Simulation summary

According to SevenNet-l3i5 (machine-learned potential), La2Y4Au4ZnAgIn6 in Imm2 has a volume of 24.2 Å³ per atom.

According to PET-OMAD-S+D3(BJ) (machine-learned potential), C28H16S2 in P21/c has a volume of 9.5 Å³ per atom. Experimentally, it has a volume of 10.14 Å³/atom (113 K, diffraction).

According to r²SCAN, Y5Mg4Pd in P4/mmm has a volume of 26.2 Å³ per atom.

At the PET-OMAD-S (machine-learned potential) level, GaBP2 in P-4m2 (-0.5% uniaxial strain along [001]) shows a volume of 15.4 Å³ per atom.